First-principles data

At the r2SCAN+rVV10 level, La₆AsP₂Se₃ (C2/m) shows an unscreened Drude plasma frequency ħω_p of 3.78 eV, a minimum unscreened plasma energy over polarizations of 3.54 eV, a lowest plasmon energy of 1.52 eV, an optical transparency window width ΔE above the plasmon of 0.53 eV, a fraction of incident sunlight absorbed by an opaque specimen of 58 % and a daylight transmittance of a 10 nm film of 71 %.

According to DFT-HSE06, chalcopyrite MgSiN₂ (I4̄2d) has a calculated band-gap energy of 4.7 eV. Measurements on MgSiN2 (Pna21) find a band gap of 5.6 eV (X-ray emission and absorption).

At the DFT (LDA) level, Mn_In in InN (12.5% Mn) shows a calculated HOMO-LUMO gap of 0.000 eV.

According to DFT-r2SCAN, ZrVSb (I4/mmm) has a stiffness matrix element C11 of 154 GPa, a stiffness matrix element C12 of 100 GPa, a stiffness matrix element C13 of 95.2 GPa, a stiffness matrix element C33 of 157 GPa, a stiffness matrix element C44 of 37.4 GPa and a stiffness matrix element C66 of 120 GPa.

At the DFT-HSE06 level, SrAmTiO₄ (I4mm) shows a largest sphere-integrated Am moment magnitude of 6.07 Bohr magnetons.

At the BEEF-vdW level, neutral Va_Cd (site 3 of 3) in Cd₃B₂O₆ (P1̄) (44-atom cell, from the pure elements) (remark: doubtful: it includes the strain energy of another functional's geometry) shows a defect formation energy of 4.8 eV.

At the DFT-r2SCAN level, Cs₅Ge₃ (P4̄b2) (remark: the magnetic order is undecided) shows a site magnetic moment (max.) of 0.03 Bohr magnetons, a μ_0M_s of 0.00 T and a spin polarization ratio at the Fermi energy (absolute value) of 4 %.

At the DFT-r2SCAN level, Cs3Rh2H9 (P63/mmc) shows a 5p-projected electron count per Cs site in the occupied bands of 6.0, a centre of gravity of the occupied Cs 5p states with respect to the top of the valence band of -8.05 eV, a 4d-projected electron count per Rh site in the occupied bands of 8.3, a centre of gravity of the occupied Rh 4d states with respect to the top of the valence band of -1.61 eV, a 1s-projected electron count per H site in the occupied bands of 1.2 and a centre of gravity of the occupied H 1s states with respect to the top of the valence band of -2.76 eV.

At the DFT-PBEsol level, 3R-AgAlO₂ (at 6 GPa) (remark: without LO-TO splitting) shows a highest-frequency Γ mode without LO–TO splitting of 724 cm^-1. When AgAlO2 (3-layer polytype, R-3m) at ambient pressure is measured, the highest zone-centre phonon is 711 cm⁻¹ (powder, Raman).

According to r2SCAN+U+rVV10, MnCrI₄ (C2/m) has a magnetic moment of 0.2 μ_B/atom.

At the r2SCAN+rVV10 level, P63/mmc Ru(0001) on I41md TaP(001) shows a shortest interatomic distance across the interface of 2.57 angstrom and a contact potential difference V_CPD of 0.447 eV.

According to DFT-HSE06, La2FeRuGe2 (P-4m2) (1 + 1 superlattice) has a heat of formation of -0.5 eV/atom.

At the PBEsol+DMFT at 600 K with a fixed double counting level, Fe₁₃Si₃ (Pm3̄m) shows a magnetic-ion contribution to the states at the poorer edge of the DMFT gap (0 if there is no gap or a wide band sets it) of 0.00 % and a mean long-time local moment on iron in dynamical mean-field theory of 1.43 Bohr magnetons.

According to DFT-r2SCAN, BaHfRuO6 (P312) has a Vzz(O) of 6.73 ×10²¹ V/m², an O-site field-gradient asymmetry parameter of 0.52, a magnitude of e²qQ/h at the O site of 4.17 MHz and a highest NQR transition frequency for O of 1.19 MHz.

At the r2SCAN+D3(BJ) level, HfZr₃S₃Se₅ (P3m1) shows a softest optical mode frequency at q = 0 (negative if unstable) of 16.18 cm^-1.

At the r2SCAN+rVV10 level, cubic GaP(110) covered by TiSi₂(021) (Cmcm) (remark: this method failed a lab check: work of separation) shows a work of separation W_sep of 1.35 J m⁻².

At the DFT-r2SCAN level, PdGaF₆ (P1̄) shows a Ga–F nearest-neighbor distance of 1.83 angstrom and a Pd–F nearest-neighbor distance of 1.96 angstrom.

According to DFT-r2SCAN, LaAu₇Ga₅ (Imm2) has an avg. Bader vol. (La) of 20.4 Å3, an avg. Bader vol. (Au) of 21.4 Å3 and an avg. Bader vol. (Ga) of 13.4 Å3.

At the DFT-r2SCAN level, Sr₂Ni₄InSn₃ (P4̄m2) shows a magnitude of e²qQ/h at the In site of 54.1 MHz and a highest NQR transition frequency for In of 9.02 MHz.

According to DFT-r2SCAN, BiScWO₆ (P3̄1c) has a r2SCAN gap without SOC of 1.82 eV.

According to r2SCAN+rVV10, ordered K₀.₇₅Na₀.₂₅Br (Cmmm) has a Vzz(Na) of 0.118 ×10²¹ V/m², a Na-site field-gradient asymmetry parameter of 0.20, a magnitude of e²qQ/h at the Na site of 0.296 MHz and a highest NQR transition frequency for Na of 0.149 MHz.

According to r2SCAN with HSE06 band edges, Mg vacancy in MgS2O7 (P-1) (site 1a at 0 0 0) (remark: further charges may be stable) has a ZPL energy for electron capture by the -1 charge state of 4.72 eV, a Franck-Condon shift dFC for capture of an electron by a center of charge -1 of 1.67 eV, a mean phonon energy ħω for electron capture at q = -1 of 101 meV, a lower bound on the electron–phonon coupling strength (Huang–Rhys S) for electron capture at defect charge -1 of 16.5, a classical barrier height Eb for radiationless electron capture at defect charge -1 of 1.40 eV and a luminescence band maximum for radiative capture of an electron by the defect with charge -1 of 3.05 eV.

According to Boltzmann equation in r2SCAN+rVV10, NiAs-type MgSe has a ratio of coherence conductivity κc to total lattice thermal conductivity κL at room temperature (BTE with the r2SCAN functional) of 3.00 %, a max/min LTC anisotropy at room temperature (DFT-r2SCAN + BTE) of 1.45, a lattice thermal conductivity along the least conductive direction at room temperature (BTE, r2SCAN) of 4.69 W/(m·K), a mean relative phonon linewidth at room temperature (BTE, r2SCAN) of 2.57 % and an average lattice thermal conductivity at room temperature (r2SCAN+rVV10) of 5.39 W/(m·K).

At the DFT-r2SCAN level, SrLaN2 (C2/m) shows a K of 46.2 GPa.

According to HSE06 with spin–orbit coupling, the interface of InAs₁₋ₓSbₓ (x = 0.0625) with AlₓGa₁₋ₓSb (x = 0.25), strained to GaSb (001) has a conduction-band offset (Al₀.₂₅Ga₀.₇₅Sb minus InAs₀.₉₃₇₅Sb₀.₀₆₂₅) of 1.083 eV, a valence-band offset (InAs₀.₉₃₇₅Sb₀.₀₆₂₅ minus Al₀.₂₅Ga₀.₇₅Sb) of -0.411 eV, a calculated Eg(InAs₀.₉₃₇₅Sb₀.₀₆₂₅) of 0.208 eV and a calculated Eg(Al₀.₂₅Ga₀.₇₅Sb) of 0.880 eV.

At the r2SCAN+U level, CoFeF₄ (Pnc2) shows a magnetic moment of 0.0 μ_B/atom.

At the r2SCAN+rVV10 level, amorphous Ge46Zn34Ti20 oxide (remark: a learned potential made the glass) shows a density (d) of 4.642 g/cm3, a Young's modulus of 87.515 GPa, an average coordination number of the cations of 4.655, a bond length (mean) of 1.892 angstrom and an energy of formation from the elements of -2.049 eV/atom.

According to DFT-r2SCAN, SrCoNiAs2 (I-4m2) has a 3d-projected electron count per Co site in the occupied bands of 7.9, a cobalt 3d band centre (filled states only, Fermi level at zero) of -2.30 eV, a 3d-projected electron count per Ni site in the occupied bands of 8.9, a nickel 3d band centre (filled states only, Fermi level at zero) of -2.27 eV, a 4s-projected electron count per As site in the occupied bands of 1.7 and an arsenic 4s band centre (filled states only, Fermi level at zero) of -11.76 eV.

At the MS2 level, Mn₃Co (P6₃/mmc) (at 2 GPa) shows a DOS near EF (about ±0.2 eV) of 1.118 states/eV per atom.

According to DFT-r2SCAN, Ni₃Pt₂Cu (C2/m) has a heat of formation of -0.1 eV/atom.

At the SCAN level, alpha-Zr (P6₃/mmc) shows a bulk modulus of 95 GPa. When Zr (P63/mmc) is measured, the bulk modulus is 89 GPa.

According to DFT-HSE06, NaCa₂ReN₄ (Pmn2₁) has a calculated smallest direct gap of 3.94 eV, a calculated band gap including spin-orbit coupling of 3.78 eV and a calculated SOC-corrected minimum direct gap of 3.87 eV.